Ca3GeO (Pm-3m, 5 atoms per cell, diffraction) by measurement -> cell volume V 105.7 Å³
CaSi2B2O8 (Pnma, Z = 4, diffraction) by measurement -> cell volume V 541.1 Å³
BaAl4Se7 (Pc, Z = 2, 93 K, diffraction) by measurement -> cell volume V 607.6 Å³
Ni2MnSn (L2_1 Heusler, Fm-3m, Z = 4) by measurement -> cell volume V 221.4 Å³